Computed values

- rock-salt NaCl (space group #225): DFT (PBEsol) average volume per atom 21.8 Å3/atom; vs experimental value: volume 22.43 Å³/atom (diffraction)
- Nb3Ta3Ti2C4 (space group #156), under uniaxial strain of -1.5% in the [0001] direction: DFT (r2SCAN) (remark: doubtful) near-Fermi-level density of states (DOS, window half-width ≈ 0.4 eV) 0.505 states/eV per atom